Simulation summary

| Compound | Space group | System | Method | Remark | Result | experiment |
|---|---|---|---|---|---|---|
| boric oxide (B$_{2}$O$_{3}$) | Fmm2 | - | r²SCAN | - | calculated lowest direct bandgap 6.28 eV | - |
| HfHg$_{2}$Cl$_{6}$ | C2/m | - | r2SCAN+rVV10 | - | formation energy -1.5 eV/atom | - |
| ScLi$_{3}$S$_{3}$ | P6$_{3}$mc | - | r²SCAN | - | density 2.34 g/cc; E$_{coh}$ 4.23 eV/atom | - |
| AgIr$_{2}$W | P4/mmm | - | PET-MAD-S 1.6 (machine-learned potential) | - | Voigt–Reuss–Hill shear modulus 87.67 GPa; Young's modulus (Voigt–Reuss–Hill average) 228.6 GPa; elastic stiffness c11 313.0 GPa; elastic stiffness c12 106.9 GPa; elastic stiffness c13 155.3 GPa; elastic stiffness c33 288.1 GPa | - |
| lanthanum monoselenide (LaSe) | Fm$\bar{3}$m | fixed LaSb cell | r²SCAN | - | incompressibility 23 GPa | - |
| barium metasilicate (BaSiO$_{3}$) | Pna2$_{1}$ | - | HSE06 | - | calculated lowest direct bandgap 6.49 eV | - |
| TiN: the TiN(001) surface with 2 O, 1 W and 3 H added, structure db5776 | - | - | PBEsol | - | E − E$_{initial}$ -9.24 eV | - |
| InAlN2 | P3m1 | - | GGA-PBEsol | - | lowest Γ-point phonon frequency excluding acoustic modes (imaginary reported as negative) 142.6 cm-1; lattice thermal conductivity at 300 K, averaged over x, y and z 87.80 W m-1 K-1; κ$_{L}$ (⊥ c, 300 K) 95.36 W m-1 K-1; lattice thermal conductivity κ$_{L}$ along c at 300 K 72.68 W m-1 K-1; κ$_{l}$,avg (300 K, no isotope scattering) 88.71 W m-1 K-1 | - |
| Al$_{3}$Ti$_{2}$Zr$_{3}$ | P6$_{3}$/mcm | - | r²SCAN | - | density 4.86 g/cc; E$_{coh}$ 5.06 eV/atom; DOS at the Fermi level 0.971 per eV per atom | - |
| HfRuPtSi2 | I-4m2 | - | GGA-PBEsol | without LO-TO splitting | maximum zone-center phonon frequency (no LO-TO splitting) 576 cm-1 | - |
| TaAs$_{2}$S$_{2}$ | R3m | - | r2SCAN+D3 | - | density 6.23 g/cc; energy above the convex hull of competing phases 23 meV per atom; DOS at the Fermi level 0.55 per eV per atom | - |
| Cd$_{2}$SCl$_{2}$ | P3m1 | - | r2SCAN+D4 | - | density 4.36 g/cc | - |
| SnSrCa$_{2}$F$_{8}$ | P4mm | - | PBE+D3(BJ) | - | atomic volume 15 Å³/atom | - |
| Ga$_{2}$CuCo | Fm$\bar{3}$m | fixed CoCuAl$_{2}$ cell | GGA-PBEsol | - | mean distance to the closest neighbouring atom 2.500 Å; avg. NN distance at the Ga site (8 neighbors) 2.500 Å | - |
| TiCu$_{2}$Rb$_{2}$Se$_{4}$ | P222 | - | r²SCAN | - | atomic volume 26 Å³/atom | - |
| NiTeCl | P4$_{2}$/mmc | - | r²SCAN | the magnetic order is undecided | total magnetic moment per atom 0.0 μB/atom | - |
| SnMo$_{2}$Ta$_{7}$ | P4/nmm | - | r2SCAN+rVV10 | - | formation energy 0.0 eV/atom | - |
| Mo3S4SeTe | Cm | sheet, 2 layers | PBE+D3(BJ) | - | cleavage energy E$_{cl}$ 0.6 J/m2 | - |
| B$_{2}$NP | P3m1 | - | GGA-PBEsol | - | formation energy -0.3 eV/atom | - |
| chromic bromide (CrBr$_{3}$) | Pm$\bar{3}$m | - | r2SCAN+U | - | incompressibility 37 GPa | CrBr3 (rhombohedral layered, ambient-pressure phase, R-3): bulk modulus 23 GPa (300 K, high-pressure X-ray powder diffraction) |
| SnLiP | P3m1 | - | r²SCAN | - | density 3.80 g/cc; E$_{coh}$ 3.10 eV/atom | - |
| BaBi2O4 | P4/mmm | - | r2SCAN+rVV10 | - | density 6.68 g/cc; E$_{coh}$ 4.38 eV/atom | - |
| BaTh2As3 | P-3m1 | (0001) surface | r²SCAN | - | surface energy per unit area 1.0 J/m2 | - |
| chalcopyrite Ga$_{0.5}$Al$_{0.5}$As | I$\bar{4}$2d | - | SevenNet-0 (machine-learned potential) | - | elastic stiffness c44 36.91 GPa; Voigt-Reuss-Hill Poisson ratio ν$_{VRH}$ 0.293; H$_{V}$ (empirical estimate) 4.537 GPa; polycrystalline longitudinal sound velocity 4.869 km/s; speed of sound (shear waves, polycrystal) 2.635 km/s; Debye temperature from elastic constants 305.0 K | - |
| Tl$_{5}$Cs$_{2}$Br$_{7}$ | R$\bar{3}$m | - | HSE06 | - | calculated energy gap 3.6 eV | - |
| ordered Si$_{0.5}$Ge$_{0.5}$ | P$\bar{6}$m2 | -3.6% (10$\bar{1}$0) biaxial strain | WC | - | ΔE vs. the undeformed cell 34.20 meV per atom; direction-averaged in-plane stress σ$_{ip}$ (positive for tension) -7.278 GPa | - |
| TiFe4Al8 | I4/mmm | - | r²SCAN | - | density 4.49 g/cc; energy above the convex hull of competing phases -11 meV per atom; E$_{coh}$ 4.32 eV/atom; DOS at the Fermi level 0.40 per eV per atom | - |
| rock-salt caesium hydride | Fm$\bar{3}$m | - | GGA-PBEsol | - | Voigt-Reuss-Hill Poisson ratio ν$_{VRH}$ 0.204; polycrystalline longitudinal sound velocity 2.365 km/s; speed of sound (shear waves, polycrystal) 1.441 km/s; Debye temperature from elastic constants 151.4 K | - |
| tetragonal bismuthyl bromide | P4/nmm | 2D sheet, 3 layers thick | MACE-MPA-0+D3(BJ) (machine-learned potential) | - | cleavage energy E$_{cl}$ 0.3 J/m2 | - |
| Ti$_{2}$Mg$_{3}$O$_{5}$ | R$\bar{3}$m | (01$\bar{1}$2) facet | r²SCAN | - | WF 2.7 eV | - |
| Pb$_{3}$IF$_{5}$ | Pmn2$_{1}$ | - | GGA-PBE | - | atomic volume 21 Å³/atom | - |
| Ni$_{8}$P | I4/mmm | - | GGA-PBE | - | maximum on-site magnetic moment 0.39 μB; magnetization 0.32 T; magnitude of the spin polarization at the Fermi level 49 %; energy gain of the FM state over the most stable alternative spin configuration 9 meV per magnetic atom | - |